With RPBE, we obtain for ZnSO4·7H2O (space group P212121) a bulk modulus of 15 GPa.
With r2SCAN, we obtain for 2H-SiC (space group P6₃mc, no. 186) (remark: without LO-TO splitting) a highest optical phonon frequency at Γ of 846 cm⁻¹. In the lab, SiC (3-layer polytype, F-43m) shows a highest zone-centre phonon of 795 cm⁻¹ (Raman).
Calculations on aeschynite-type YCrWO₆ with r2SCAN+U and HSE06 yield a stiffness matrix element C11 of 294 GPa, a stiffness matrix element C12 of 133 GPa, a stiffness matrix element C13 of 75.6 GPa, a stiffness matrix element C22 of 300 GPa, a stiffness matrix element C23 of 114 GPa and a stiffness matrix element C33 of 404 GPa.
Calculations on Ac2NI2Cl (space group Ibam) with r2SCAN yield a non-SOC r2SCAN band gap of 3.09 eV.